First-principles data

compound  symmetry  case  theory  remark  result  expt.
ScCu4In intermetallic  F-43m  electrons  r2SCAN + spin-orbit coupling  The undoped crystal's own electrons and holes change the coefficient by 10 μV/K or more up to 10²⁰ per cm³ at 300 K, up to 10²⁰ at 600 K and up to 10²⁰ at 900 K, and the second set's often at heavier doping and lower temperature too. Those values, of which some even have their sign reversed, hang on the overlap, and on giving electrons and holes the same relaxation time. r2SCAN can close a real gap. HSE06 gives these bands no gap  Seebeck coefficient at room temperature and a carrier concentration of 1e+18 cm⁻³ 19 μV K⁻¹; Seebeck coefficient at room temperature and a carrier concentration of 1e+19 cm⁻³ 18 μV K⁻¹; Seebeck coefficient at room temperature and a carrier concentration of 1e+20 cm⁻³ 7 μV K⁻¹; Seebeck coefficient at room temperature and a carrier concentration of 1e+21 cm⁻³ -27 μV K⁻¹  -
calcium palladium silicide CaPd4Si3  P4/mmm  -  DFT (r2SCAN)  -  ratio of absorption cross-section to particle volume for a small sphere suspended in water at wavelengths of 400 to 700 nm 28 μm²/μm³; ratio of absorption cross-section to particle volume for a small sphere suspended in water at wavelengths of 700 to 1350 nm 4.2 μm²/μm³  -
a-Si0.88Zr0.12O0.29N1.14  -  -  DFT (r2SCAN)  a learned potential made the glass  static dielectric constant 9.300  -
NiTi2O2(PO4)2  P21/c  -  r2SCAN+U and HSE06  -  maximum polar-mode LO frequency ωLO 1220 1/cm  -
Cs2Na2B10O17  C2/c  -  DFT (r2SCAN)  -  Na NQCC (absolute value) 3.29 MHz; Na NQR frequency ν_NQR (highest line) 1.79 MHz  -
mercury cadmium telluride Hg2CdTe3  Cc  electrons  HSE06 + spin-orbit coupling  -  Seebeck coefficient at 600 K and a carrier concentration of 1e+18 cm⁻³ -144 μV K⁻¹; Seebeck coefficient at 600 K and a carrier concentration of 1e+19 cm⁻³ -71 μV K⁻¹  -
CsGeB3O7  Pna21  -  DFT (r2SCAN)  -  cesium 5p occupation number per atom 6.0; Cs 5p-band center vs. VBM (occupied states) -5.54 eV; germanium 4s occupation number per atom 0.6; Ge 4s-band center vs. VBM (occupied states) -7.88 eV; germanium 4p occupation number per atom 1.0; Ge 4p-band center vs. VBM (occupied states) -4.53 eV  -
Ti6WGa5 intermetallic  C2/m  -  DFT (r2SCAN)  -  electronic DOS at the Fermi energy 0.74 per eV per atom  -
Fe3O4 (iron(II,III) oxide)  P2/m  -  r2SCAN+U  -  b-axis electron effective mass 1.5 m_e; electron m* at 20° relative to the c axis 9.3 m_e; effective electron mass at 20° to the a* axis 21 m_e  -
Pt4Cu5Ag intermetallic  Pmmm  -  DFT (r2SCAN)  -  electronic DOS at the Fermi energy 0.52 per eV per atom  -
KScGeS4  P21/m  -  r2SCAN + spin-orbit coupling  -  spin-orbit-induced spin splitting in the valence band 0.00 meV; valence-band spin-splitting strength αv 0.00 eV Å; conduction-band spin splitting Δc 0.00 meV; k-linear conduction-band spin-splitting coefficient 0.00 eV Å  -
AgZr2TeO8  C2/m  -  hybrid DFT (HSE06)  -  calculated bandgap energy 2.09 eV  -
ordered CaSe0.5S0.5  P4/nmm  electrons  HSE06 + spin-orbit coupling  -  Seebeck coefficient at 600 K and a carrier concentration of 1e+18 cm⁻³ -582 μV K⁻¹; Seebeck coefficient at 600 K and a carrier concentration of 1e+19 cm⁻³ -384 μV K⁻¹; Seebeck coefficient at 600 K and a carrier concentration of 1e+20 cm⁻³ -195 μV K⁻¹; Seebeck coefficient at 600 K and a carrier concentration of 1e+21 cm⁻³ -61 μV K⁻¹  -
K5CoO2S  P4/mmm  -  r2SCAN+rVV10  -  distance to the convex hull 1 meV atom⁻¹; E_coh 3.29 eV/atom; density ρ 2.27 g cm⁻³  -
La2CoIr4P3  P-4m2  -  DFT (r2SCAN)  -  modulus of elasticity in shear 87.5 GPa; E-modulus 227 GPa; ν 0.30; density ρ 11.7 g cm⁻³; modulus of hydrostatic compression 187 GPa; elastic anisotropy index Aᵁ 0.07  -
La3PTe2  P-3m1  -  r2SCAN+rVV10  -  formation energy per atom -1.88 eV/atom  -
Y6Ni2Ga intermetallic  Immm  -  DFT (r2SCAN)  -  volume 24.8 A^3/atom  -
quadruple perovskite YCu3Co4O12  -  -  r2SCAN+U  -  Co-site field-gradient asymmetry parameter 0.00; Co NQCC (absolute value) 26.3 MHz; Co NQR frequency ν_NQR (highest line) 5.64 MHz; oxygen electric field gradient (Vzz) -13.4 ×10²¹ V/m²; O-site field-gradient asymmetry parameter 0.09; O NQCC (absolute value) 8.28 MHz  -
NbO (niobium monoxide)  Pm-3m  +0.5% strain applied along the [111] axis  DFT-LDA  -  volume 12.1 A^3/atom  unstrained NbO (Pm-3m): volume = 12.44 Å³/atom (diffraction)
barium indium germanide Ba2In6Ge3  P-62m  -  DFT (r2SCAN)  -  ratio of absorption cross-section to particle volume for a small sphere suspended in water at wavelengths of 400 to 700 nm 11 μm²/μm³; ratio of absorption cross-section to particle volume for a small sphere suspended in water at wavelengths of 700 to 1350 nm 4.1 μm²/μm³  -
C7H7MnN7O  Cc  -  hybrid DFT (HSE06)  -  calculated smallest valence-to-conduction band separation at the same k-point 2.51 eV  -
Ti3Fe2Zn3 intermetallic  P-62m  -  r2SCAN + spin-orbit coupling  -  magnetocrystalline anisotropy K -0.78 MJ/m³; magneto-crystalline anisotropy energy E_MCA -0.28 meV per magnetic atom; total spin magnetisation (μ₀M_spin) 0.05 T  -
NbO2F (niobium dioxyfluoride)  Ima2  electrons  r2SCAN + spin-orbit coupling  -  maximum PF/τ at room temperature 16 ×10¹⁰ W/(m K² s); maximum PF/τ at 600 K 30 ×10¹⁰ W/(m K² s); maximum PF/τ at 900 K 46 ×10¹⁰ W/(m K² s)  -
Ag2HgSiSe2S2  C2  -  DFT (r2SCAN)  -  elastic stiffness C44 15.7 GPa; elastic stiffness C55 13.3 GPa; elastic stiffness C66 19.1 GPa; elastic stiffness C15 -4.3 GPa; elastic stiffness C25 -0.9 GPa; elastic stiffness C35 4.0 GPa  -
tetragonal Mo5Si3 (100)/cubic BaTe (100) interface  -  -  r2SCAN+rVV10  this method failed a lab check: work of separation  interface separation energy 1.36 J m-2  -
Ce5CuSn3  P63/mcm  -  DFT (r2SCAN)  -  volume 29.2 A^3/atom  -
CaTe2O5  P21/c  native tellurium interstitial (Te_i)  r2SCAN with HSE06 band edges  -  number of unpaired electrons in the +4 charge state 0.00; number of unpaired electrons in the +2 charge state 0.00; number of unpaired electrons in the 0 charge state 0.00; number of unpaired electrons in the -1 charge state 1; number of unpaired electrons in the -2 charge state 0.00  -
Zn3TeO6 (zinc orthotellurate)  R-3  -  DFT (r2SCAN)  -  volume 11.2 A^3/atom  Zn3TeO6 (C2/c): volume = 11.32 Å³/atom (293 K, diffraction)
La5CoAl2 intermetallic  Pbam  -  DFT (r2SCAN)  -  volume 29.9 A^3/atom  -
cesium thallium neptunium iodide CsTl2NpI8  P-1  -  r2SCAN+U  -  magnetization 0.065 T; degree of spin polarisation at the Fermi energy 9 %  -
strontium silver gold germanide Sr2AgAu3Ge4  P-4m2  -  DFT (r2SCAN)  -  hyperbolic spectral bandwidth Δ(ħω) 0.00 eV; average imaginary part of the interband relative permittivity (800–2500 nm) 32  -
MgHgS2  R3m  holes  HSE06 + spin-orbit coupling  -  Seebeck coefficient at room temperature and a carrier concentration of 1e+18 cm⁻³ 586 μV K⁻¹; Seebeck coefficient at room temperature and a carrier concentration of 1e+19 cm⁻³ 389 μV K⁻¹; Seebeck coefficient at room temperature and a carrier concentration of 1e+20 cm⁻³ 198 μV K⁻¹; Seebeck coefficient at room temperature and a carrier concentration of 1e+21 cm⁻³ 53 μV K⁻¹  -